DFT results

monoclinic SrCaIBr3 (space group P21) by a learned potential, harmonic, on a structure that the potential relaxed and DFT didn't → upper-to-lower edge frequency ratio of the lowest phonon band gap (machine-learning potential, 1 if no gap) 1, ZPE (MLIP) 19.3 meV atom⁻¹, vibrational entropy at 298 K from a machine-learning potential 273.6 J/(mol K)
fluorite CdF2 (space group Fm-3m), at 2.5 GPa by GGA-PBEsol → lowest optical phonon frequency at Γ (imaginary shown as negative) 237.8 1/cm, isotropically averaged linear thermal expansion coefficient (TEC) at room temperature 15.40 ppm/K, Grüneisen constant γ at room temperature 1.960, molar heat capacity at constant pressure and 300 K 68.43 J/(mol K), entropy at 298.15 K 80.43 J/(mol K) [observed: CdF2 (Fm-3m) at ambient pressure: heat capacity = 66.9 J/(mol K) (298.15 K), standard entropy = 77.4 J/(mol K) (single crystal, 298 K); CdF2 (fluorite, Fm-3m) at ambient pressure: linear thermal expansion coefficient = 22 10⁻⁶/K (single crystal, 295 K), Grüneisen parameter = 2.446 (295 K)]
rhombohedral BeNiF6 (space group R-3) by r2SCAN+U, harmonic, at constant volume → phonon heat capacity at 298 K in the harmonic approximation (r2SCAN+U) 153.6 J/(mol K)
CaCN2 (space group R-3m) by GGA-PBEsol → entropy at 298.15 K 71.12 J/(mol K) [observed: standard entropy = 81.6 J/(mol K) (F5_1, 298 K)]
alpha-magnesium antimonide (Mg3Sb2) by GGA-PBEsol → entropy at 298.15 K 185.55 J/(mol K) [observed: standard entropy = 136.6 J/(mol K) (hexagonal, 298 K)]
rhombohedral NaInS2 (space group R-3m) by PET-OMAD-S (machine-learned potential) → lowest optical phonon frequency at Γ (imaginary shown as negative) 121.2 1/cm, isotropically averaged linear thermal expansion coefficient (TEC) at room temperature 21.21 ppm/K, linear thermal expansion coefficient perpendicular to the c axis at room temperature 18.96 ppm/K, c-axis coefficient of thermal expansion (CTE) at room temperature 25.73 ppm/K, Grüneisen constant γ at room temperature 1.588, molar heat capacity at constant pressure and 300 K 96.32 J/(mol K)
trigonal InAlP2 (space group P3m1) by PET-OMAD-S (machine-learned potential) → lowest optical phonon frequency at Γ (imaginary shown as negative) 69.61 1/cm, isotropically averaged linear thermal expansion coefficient (TEC) at room temperature 3.263 ppm/K, linear thermal expansion coefficient perpendicular to the c axis at room temperature 4.334 ppm/K, c-axis coefficient of thermal expansion (CTE) at room temperature 1.121 ppm/K, Grüneisen constant γ at room temperature 0.453, molar heat capacity at constant pressure and 300 K 87.20 J/(mol K)
pyrochlore Lu2Rh2O7, double counting: following, kelvin: 600 by PBEsol+DMFT at 600 K → percentage of magnetic-ion-derived states at the poorer edge of the DMFT gap Eg, reported as 0 if Eg is zero or set by a wide band 0.0 %, electronic heat capacity coefficient by DMFT 85 mJ/(mol K²)
rock-salt strontium oxide (SrO) by PET-OMAD-S (machine-learned potential) → isotropically averaged linear thermal expansion coefficient (TEC) at room temperature 12.78 ppm/K, Grüneisen constant γ at room temperature 1.517, molar heat capacity at constant pressure and 300 K 45.96 J/(mol K), entropy at 298.15 K 56.42 J/(mol K) [observed: linear thermal expansion coefficient = 13.9 10⁻⁶/K (293 to 1473 K), Grüneisen parameter = 1.733 (rock salt, 296 K, thermodynamic, from expansion, bulk modulus and heat capacity), heat capacity = 45 J/(mol K) (298.15 K, evaluated compilation), standard entropy = 54.4 J/(mol K) (298.15 K, evaluated compilation)]
tetragonal Ga3AlP4 (space group P-4m2) by GGA-PBEsol → lowest optical phonon frequency at Γ (imaginary shown as negative) 84.49 1/cm, isotropically averaged linear thermal expansion coefficient (TEC) at room temperature 4.499 ppm/K, Grüneisen constant γ at room temperature 0.649, molar heat capacity at constant pressure and 300 K 172.64 J/(mol K), entropy at 298.15 K 199.92 J/(mol K)
triclinic Ba3Hf3GeS10 (space group P-1) by a learned potential, harmonic, on a structure that the potential relaxed and DFT didn't → upper-to-lower edge frequency ratio of the lowest phonon band gap (machine-learning potential, 1 if no gap) 1.03, ZPE (MLIP) 32.0 meV atom⁻¹, vibrational entropy at 298 K from a machine-learning potential 605 J/(mol K)
wurtzite gallium nitride (GaN) (space group P63mc) by GGA-PBEsol → isotropically averaged linear thermal expansion coefficient (TEC) at room temperature 3.734 ppm/K, Grüneisen constant γ at room temperature 0.813, molar heat capacity at constant pressure and 300 K 35.64 J/(mol K), entropy at 298.15 K 33.00 J/(mol K) [observed: linear thermal expansion coefficient = 5.59 10⁻⁶/K (hexagonal, used for in-plane mismatch), heat capacity = 36 J/(mol K), standard entropy = 36.4 J/(mol K) (at 298 K, by low-temperature heat-capacity calorimetry)]
orthorhombic Rb3MgH5 (space group Immm) by PET-MAD, harmonic (on a structure that the potential relaxed and DFT didn't) → upper-to-lower edge frequency ratio of the lowest phonon band gap (machine-learning potential, 1 if no gap) 1.51, ZPE (MLIP) 88.4 meV atom⁻¹, vibrational entropy at 298 K from a machine-learning potential 199.8 J/(mol K), harmonic phonon heat capacity at 298 K calculated with a machine-learned potential 144.0 J/(mol K)
orthorhombic lithium tetrafluoroborate (LiBF4) (space group Cmcm) by r2SCAN, harmonic, at constant volume → constant-volume heat capacity at 298 K (r2SCAN, harmonic approximation) 103.2 J/(mol K)
tetragonal K2Ag3InTe4 (space group P42/mcm), element: K by a learned potential, harmonic, at constant volume, on a structure that the potential relaxed and DFT didn't → harmonic phonon heat capacity at 298 K calculated with a machine-learned potential 245 J/(mol K)
rock-salt barium sulfide (BaS) (space group Fm-3m), under 1.5 GPa by PET-OMAD-S (machine-learned potential) → isotropically averaged linear thermal expansion coefficient (TEC) at room temperature 13.77 ppm/K, Grüneisen constant γ at room temperature 1.590, molar heat capacity at constant pressure and 300 K 48.92 J/(mol K), entropy at 298.15 K 78.44 J/(mol K) [observed: BaS (Fm-3m) at ambient pressure: heat capacity = 49.4 J/(mol K) (298.15 K, evaluated compilation), standard entropy = 18.7 cal/(mol K) (298.15 K, low-temperature calorimetry); BaS (cubic, Fm-3m) at ambient pressure: linear thermal expansion coefficient = 12 10⁻⁶/K (298 to 1273 K)]
tetragonal HgBe3Te4 (space group I-42m) by PET-MAD, harmonic (on a structure that the potential relaxed and DFT didn't) → upper-to-lower edge frequency ratio of the lowest phonon band gap (machine-learning potential, 1 if no gap) 2.13, ZPE (MLIP) 40.1 meV atom⁻¹, vibrational entropy at 298 K from a machine-learning potential 267.2 J/(mol K), harmonic phonon heat capacity at 298 K calculated with a machine-learned potential 176.8 J/(mol K)
bromellite (beryllium oxide) (BeO) by GGA-PBEsol → lowest optical phonon frequency at Γ (imaginary shown as negative) 323.7 1/cm, isotropically averaged linear thermal expansion coefficient (TEC) at room temperature 4.341 ppm/K, linear thermal expansion coefficient perpendicular to the c axis at room temperature 4.518 ppm/K, c-axis coefficient of thermal expansion (CTE) at room temperature 3.987 ppm/K, Grüneisen constant γ at room temperature 0.910, molar heat capacity at constant pressure and 300 K 25.88 J/(mol K) [observed: linear thermal expansion coefficient = 9 10⁻⁶/K (mean value), linear thermal expansion coefficient = 9.2 10⁻⁶/K (in the basal plane, 301 to 1145 K), linear thermal expansion coefficient = 7.8 10⁻⁶/K (along c, 301 to 1022 K), Grüneisen parameter = 1.27 (bromellite, 298 K), heat capacity = 25.4 J/(mol K) (298.15 K)]
delta-lithium aluminate (LiAlO2) by PBEsol, harmonic, at constant volume → PBEsol harmonic phonon heat capacity CV at 298 K 67.2 J/(mol K) [observed: LiAlO2 (phase not stated): heat capacity = 67.8 J/(mol K) (298 K)]
orthorhombic ScRuSb (space group Pnma), element: Sb by r2SCAN, harmonic → r2SCAN ratio of the top to the bottom of the first phonon gap (1 if gapless) 1, zero-point vibrational energy (ZPVE) from the r2SCAN meta-GGA 31.8 meV atom⁻¹, S_vib(298 K, r2SCAN) 97.2 J/(mol K), Sb phonon band center from r2SCAN 159 1/cm, mean force constant of Sb (r2SCAN) 214 N/m, RMS displacement of Sb along one axis at 0 K (r2SCAN) 0.0332 Å
tetragonal MgRuGe (space group P4/nmm) by PET-OMAD, harmonic (on a structure that the potential relaxed and DFT didn't) → upper-to-lower edge frequency ratio of the lowest phonon band gap (machine-learning potential, 1 if no gap) 1, ZPE (MLIP) 34.8 meV atom⁻¹, vibrational entropy at 298 K from a machine-learning potential 90.6 J/(mol K), harmonic phonon heat capacity at 298 K calculated with a machine-learned potential 69.6 J/(mol K)
YRhB4 (space group Cmmm) by a learned potential, quasi-harmonic to first order, at constant pressure, on a structure that the potential relaxed and DFT didn't → constant-pressure heat capacity at room temperature from a machine-learning potential 102.6 J/(mol K)
PtSi39 (space group I-4), element: Pt by PET-MAD, harmonic, on a structure that the potential relaxed and DFT didn't → upper-to-lower edge frequency ratio of the lowest phonon band gap (machine-learning potential, 1 if no gap) 1, ZPE (MLIP) 59.5 meV atom⁻¹, vibrational entropy at 298 K from a machine-learning potential 800 J/(mol K), average vibrational frequency of Pt from a machine-learning potential 112 1/cm, force constant averaged over Pt atoms (ML potential) 237 N/m, 1D u_rms (Pt, 0 K, ML potential) 0.0328 Å
diamond (carbon) (C) by GGA-PBEsol → isotropically averaged linear thermal expansion coefficient (TEC) at room temperature 1.022 ppm/K, Grüneisen constant γ at room temperature 0.744, molar heat capacity at constant pressure and 300 K 6.304 J/(mol K), entropy at 298.15 K 2.401 J/(mol K) [observed: linear thermal expansion coefficient = 1 10⁻⁶/K (diamond, 300 K, type IIa), Grüneisen parameter = 1.1 (diamond, derived from expansion, compressibility and heat capacity), heat capacity = 6.1 J/(mol K) (298.15 K, evaluated table of thermochemical data), standard entropy = 2.4 J/(mol K) (diamond, 298 K)]